When Rb₂GdLuO₄ [P2/m, no. 10] is calculated with an estimate of Ce³⁺'s light (PBEsol ΔSCF and a learned potential's force constants, scaled to measurement), the estimated photon energy of 5d → 4f emission from trivalent cerium is 2.05 eV.
When La2SiO5 [P21/c] is calculated with an estimate of Ce³⁺'s light (r²SCAN+U ΔSCF and a learned potential's force constants, scaled to measurement), the estimated photon energy of 5d → 4f emission from trivalent cerium is 3.31 eV.